Formula & Symmetry & System & Functional & Remark & Cell volume per atom [A^3/atom] & measured \\
\hline
Hf2Ti6N8Te & P-4m2 & - & r²SCAN & - & 11.5 & - \\
Ba6Mn5O16 & Cmce, no. 64 & - & r2SCAN+U & - & 14.0 & volume 13.88 Å³/atom (diffraction) \\
C10H12CuN2O8S2 & P21/c & - & r2SCAN+rVV10 & - & 9.7 & - \\
Hf2Zr2Al3 & P6/mmm, no. 191 & - & r²SCAN & - & 19.4 & - \\
BeZn3Se3Te & R3m, no. 160 & - & HSE06 & - & 23.1 & - \\
C10H4I2 & P2_1/c, no. 14 & - & r2SCAN+rVV10 & - & 15.1 & volume 16.22 Å³/atom (293 K, diffraction) \\
CaIn2Te4 & I4/m, no. 87 & - & r2SCAN+rVV10 & - & 36.2 & - \\
SrSb2SnO6 & R3, no. 146 & under uniaxial strain of +1.5% in the [0001] direction & r²SCAN & doubtful & 18.3 & - \\
Ba4SSe3 & Cmmm, no. 65 & (100)-plane biaxial strain: +1.2% & PBEsol & - & 34.8 & - \\
LaGaZn & C2/m, no. 12 & - & SG4 & - & 21.6 & - \\
LuZnPO & R-3m, no. 166 & - & PBEsol & - & 15.5 & - \\
Cu2InAlSe4 & I-4, no. 82 & - & HISS & - & 23.1 & - \\
AgSn2Sb & R-3m, no. 166 & (0001)-plane biaxial strain: -0.5% & PBEsol & - & 25.3 & - \\
C30H26F8S2 & P-1, no. 2 & - & r2SCAN+rVV10 & - & 9.2 & - \\
Cu3Au-type Ni3In & - & - & HSE06 & doubtful & 12.9 & - \\
CuNb2Se6 & C2/m & - & r2SCAN+D3(BJ)-ATM & - & 22.2 & - \\